DFT results

Formula & Space group & System & Functional & Cell volume per atom [Å³/atom] & experiment \\
\hline
AgTcF$_7$ & C2/c & - & r2SCAN+rVV10 & 15.7 & - \\
ErS2 & I4/mmm & - & DFT (r2SCAN) & 19.2 & - \\
CaNi$_5$GaSi$_2$ & Cmcm & - & DFT (r2SCAN) & 14.0 & - \\
LaAs$_2$ & Cc & - & r2SCAN+rVV10 & 25.2 & volume 24.90 Å³/atom (295 K, diffraction) \\
Rb$_3$NbTe$_4$ & I$\bar{4}$3m & - & r2SCAN+rVV10 & 41.6 & - \\
In2AlN3 & P-3m1 & -2.4% uniaxial strain along [0001] & PET-MAD-S 1.6 (machine-learned potential) & 11.0 & - \\
Zr$_2$Pt$_2$GaBi & P$\bar{4}$m2 & - & DFT (r2SCAN) & 21.3 & - \\
AlB2-type ZrB2 & P6/mmm & at 2.5 GPa & PET-MAD-S 1.6 (machine-learned potential) & 10.1 & ZrB2 (P6/mmm) at ambient pressure: volume 10.18 Å³/atom (diffraction) \\